crystal, space group, functional, remark, bulk modulus divided by modulus of rigidity, speed of sound (longitudinal) [km s⁻¹], transverse sound velocity [km s⁻¹], Debye sound velocity vD [km s⁻¹], Debye temp. [K], minimum lattice thermal conductivity [W/mK], lab value
orthorhombic La3Rh, "Pnma, No. 62", r2SCAN, "metallic, and in good metals electrons carry most of the heat", 2.47, 2.81, 1.44, 1.61, 152, 0.32, -
tetragonal TiCrAl6, "P4/mmm, No. 123", r2SCAN, "metallic, and in good metals electrons carry most of the heat", 1.18, 8.07, 5.09, 5.60, 675, 1.7, -
orthorhombic ZnO, "Pbca, No. 61", r2SCAN, -, 3.91, 5.78, 2.53, 2.85, 367, 1.1, "ZnO (P63mc): longitudinal speed of sound = 6.4 km/s (300 K), transverse speed of sound = 2.86 km/s (298 K), Debye temperature = 416 K"
tetragonal CuHg2GaSe4, "I-4, No. 82", r2SCAN+rVV10, -, 3.10, 3.54, 1.68, 1.89, 192, 0.45, -
CrNiRh2, P4/mmm, r2SCAN, "metallic, and in good metals electrons carry most of the heat", 1.64, 6.01, 3.49, 3.87, 492, 1.3, -
hexagonal Ag2AuV3S6, "P-62m, No. 189", r2SCAN, -, 1.87, 4.64, 2.59, 2.89, 332, 0.82, -
Ni15Al4Si, P4/mmm, r2SCAN, "metallic, and in good metals electrons carry most of the heat", 2.02, 6.68, 3.65, 4.07, 547, 1.6, -
monoclinic SrMg9Al3, "C2/m, No. 12", r2SCAN, "metallic, and in good metals electrons carry most of the heat", 1.51, 6.15, 3.64, 4.04, 425, 0.94, -
Ca4Ag2Zn, R-3m, r2SCAN, "metallic, and in good metals electrons carry most of the heat", 2.63, 3.54, 1.78, 1.99, 195, 0.43, -
rhombohedral Bi6MnTe10, "R-3m, No. 166", r2SCAN+rVV10, -, 1.68, 2.73, 1.57, 1.75, 161, 0.31, -
monoclinic AgInW2O8, "C2/c, No. 15", r2SCAN, -, 3.07, 4.84, 2.31, 2.59, 333, 0.98, -
monoclinic Ti2V2Mo3, "C2/m, No. 12", r2SCAN, "metallic, and in good metals electrons carry most of the heat", 2.77, 5.74, 2.83, 3.18, 381, 1.0, -
orthorhombic Bi2Fe2Al2O9, "Pbam, No. 55", r2SCAN+U, -, 1.97, 5.34, 2.94, 3.27, 418, 1.1, -
monoclinic YScO2Te, "P21/m, No. 11", r2SCAN, -, 2.36, 5.22, 2.72, 3.04, 341, 0.84, -
Sm-type Tm, -, r2SCAN, "metallic, and in good metals electrons carry most of the heat", 1.43, 3.08, 1.85, 2.05, 196, 0.39, "Tm (P63/mmc): longitudinal speed of sound = 3.009 km/s (293 K), transverse speed of sound = 1.809 km/s (293 K), Debye temperature = 200 K (compiled low-temperature limit)"
cubic CaSn7, "Fm-3m, No. 225", r2SCAN, "metallic, and in good metals electrons carry most of the heat", 2.96, 3.29, 1.59, 1.79, 177, 0.40, -
monoclinic Hg3SeS2, "Cc, No. 9", r2SCAN+rVV10, -, 4.58, 3.13, 1.29, 1.46, 145, 0.36, -
orthorhombic CeNiSnH, "Pnma, No. 62", r2SCAN, "metallic, and in good metals electrons carry most of the heat", 1.71, 4.24, 2.43, 2.70, 313, 0.77, -
monoclinic LaScW2C3, "Cm, No. 8", r2SCAN, "metallic, and in good metals electrons carry most of the heat", 1.77, 5.46, 3.10, 3.45, 416, 1.1, -
LuAlO3, Pnma, r2SCAN, -, 1.72, 6.85, 3.92, 4.35, 603, 1.8, -
hexagonal Mn4SiO7, "P63, No. 173", r2SCAN+U, -, 2.35, 6.79, 3.54, 3.96, 525, 1.5, -
orthorhombic Ba4Zn3Al, "Pmm2, No. 25", r2SCAN, "metallic, and in good metals electrons carry most of the heat", 2.15, 2.89, 1.55, 1.73, 157, 0.31, -
orthorhombic BaFeN2, "Cmce, No. 64", r2SCAN, -, 3.55, 4.57, 2.07, 2.33, 277, 0.77, -
trigonal BaRuIrO6, "P312, No. 149", r2SCAN, -, 2.75, 4.74, 2.35, 2.64, 318, 0.86, -
tetragonal Ca2MgPt3Ge4, "P-4m2, No. 115", r2SCAN, "metallic, and in good metals electrons carry most of the heat", 3.45, 4.07, 1.86, 2.10, 233, 0.60, -
monoclinic Ti3Pd4P4, "Pm, No. 6", r2SCAN, "metallic, and in good metals electrons carry most of the heat", 2.39, 5.97, 3.09, 3.46, 415, 1.1, -
tetragonal LaGa2Bi, "P4/mmm, No. 123", r2SCAN+rVV10, "metallic, and in good metals electrons carry most of the heat", 1.61, 3.67, 2.14, 2.37, 242, 0.52, -
trigonal Zr2PdZn6, "P-3m1, No. 164", r2SCAN, "metallic, and in good metals electrons carry most of the heat", 3.16, 4.63, 2.18, 2.46, 290, 0.79, -
triclinic Co3OF5, "P-1, No. 2", r2SCAN+U, -, 2.88, 6.21, 3.02, 3.40, 452, 1.4, -
tetragonal RhPd2In4, "I4/mmm, No. 139", r2SCAN, "metallic, and in good metals electrons carry most of the heat", 3.22, 4.22, 1.98, 2.23, 248, 0.64, -
Mg2Rh3Ge2, R3m, r2SCAN, "metallic, and in good metals electrons carry most of the heat", 2.49, 5.25, 2.69, 3.01, 360, 0.95, -
monoclinic NiFe2(PO4)2, "P21, No. 4", r2SCAN+U, -, 2.06, 6.43, 3.50, 3.90, 517, 1.5, -